First-principles data

Compound  Space group  System  Method  Remark  Result  experiment
hexagonal W₂VN₃  P6̄m2  -  PET-OMat-S (machine-learned potential)  -  E_form -0.60 eV per atom  -
Hf2Al3C4  P63/mmc  -  r2SCAN  -  crystal density 7.65 g/cm3; formation energy with respect to competing phases 0 meV atom⁻¹; atomization energy per atom 6.61 eV per atom; DOS at the Fermi level 0.09 per eV per atom  -
hexagonal ordered Cd₀.₅Zn₀.₅Te  P6₃mc  -  r2SCAN  -  calculated direct gap Eg,dir 1.123 eV  -
hexagonal BiTeBr  P6₃mc  -  rVV10  -  lowest optical phonon frequency at Γ (imaginary shown as negative) 20.16 1/cm  -
monoclinic Tl₃TmTeSe₅  Cm  -  r2SCAN+rVV10  -  shear modulus 17 GPa; Young's modulus 44 GPa  -
cubic IrB  Pm3̄m  -  PBE  -  crystal density 16.46 g/cm3; formation energy with respect to competing phases 371 meV atom⁻¹; atomization energy per atom 6.64 eV per atom; DOS at the Fermi level 0.17 per eV per atom  -
CsSrBr2Cl  Cmcm  -  r2SCAN+rVV10  -  crystal density 3.76 g/cm3; formation energy with respect to competing phases 25 meV atom⁻¹; atomization energy per atom 3.83 eV per atom  -
elpasolite Cs₂KLuF₆  -  -  PBE  -  net spin moment 0.00 μ_B/atom  -
monoclinic NaGaCr₂O₈  C2/m  -  HSE06  -  calculated smallest direct band-gap energy Eg,dir 3.69 eV  -
K3NaSn2O6  C2/m  -  r2SCANh  -  atomic volume 14.0 Å^3/atom  -
trigonal CsAu₃S₂  P3̄m1  -  r2SCAN  -  electron effective mass 0.38 mₑ  -
orthorhombic CdMnCl₄  Fdd2  -  r2SCAN+U+rVV10  -  largest altermagnetic band splitting 0.40 eV; average altermagnetic spin splitting 0.043 eV; altermagnetic (AM) stabilisation energy ΔE = min(E_non-AM) − min(EAM) 2.7 meV per magnetic atom  -
nitratine (NaNO₃)  R3̄c  P = 5 GPa  r2SCAN  doubtful  directionally averaged hole effective mass (harmonic mean) 6.347 mₑ  -
beta-Sn  I41/amd  +3% biaxial strain in the (001) plane  PBE  -  DOS near EF (about ±0.2 eV) 0.534 states/eV per atom; avg. Fermi velocity vF 12.14 10⁵ m/s; energy relative to the unstrained structure 13.42 meV atom⁻¹; mean biaxial stress (tension positive) 2.460 GPa; direction-averaged Drude plasma frequency 8.864 eV; Drude plasma frequency for light polarized in the basal plane 9.194 eV  -
hexagonal WVN₂  P6̄m2  -  WC  -  DOS near EF (about ±0.2 eV) 0.472 states/eV per atom; avg. Fermi velocity vF 4.415 10⁵ m/s  -
tetragonal RbPt₄P  P4/n  NM calculation  r2SCAN  -  crystal density 9.18 g/cm3; atomization energy per atom 4.72 eV per atom; DOS at the Fermi level 0.272 per eV per atom  -
rhombohedral Sb  R3̄m  -  PET-OMAD-S (machine-learned potential)  -  atomic volume 29.8 Å^3/atom  volume 30.14 Å³/atom (diffraction)
β-MnO2  P42/mnm  -  r2SCAN+rVV10  -  shear modulus 110 GPa; Young's modulus 289 GPa  -
tetragonal Na₅SnSb₄  P4/m  -  r2SCAN+rVV10  -  transparency bandwidth above the lowest plasmon energy 0.00 eV; width of the photon-energy interval showing hyperbolic behaviour 2.25 eV; metric chroma (C*) 0.00; CIE 1976 lightness (L*) 85; CIELAB red–green component 0.00; CIE 1976 colour parameter b* 0.00  -
rhombohedral BaC₂O₂N₂  R3̄c  -  HSE06  -  calculated electronic band gap 6.00 eV  -
hexagonal ordered Zr₀.₅Ti₀.₅As  P6₃mc  -  r2SCAN  -  crystal density 6.35 g/cm3; formation energy with respect to competing phases 9 meV atom⁻¹; atomization energy per atom 5.22 eV per atom; DOS at the Fermi level 0.41 per eV per atom  -
Ir5Zn2SiB2  P4/mbm  -  r2SCAN  -  atomic volume 12.4 Å^3/atom  -
rhombohedral CsPd₂Se₃  R3̄m  -  r2SCAN+rVV10  -  static εr 12.0  -
monoclinic C₂I  P2/c  -  r2SCAN+rVV10  -  atomic volume 19.4 Å^3/atom  -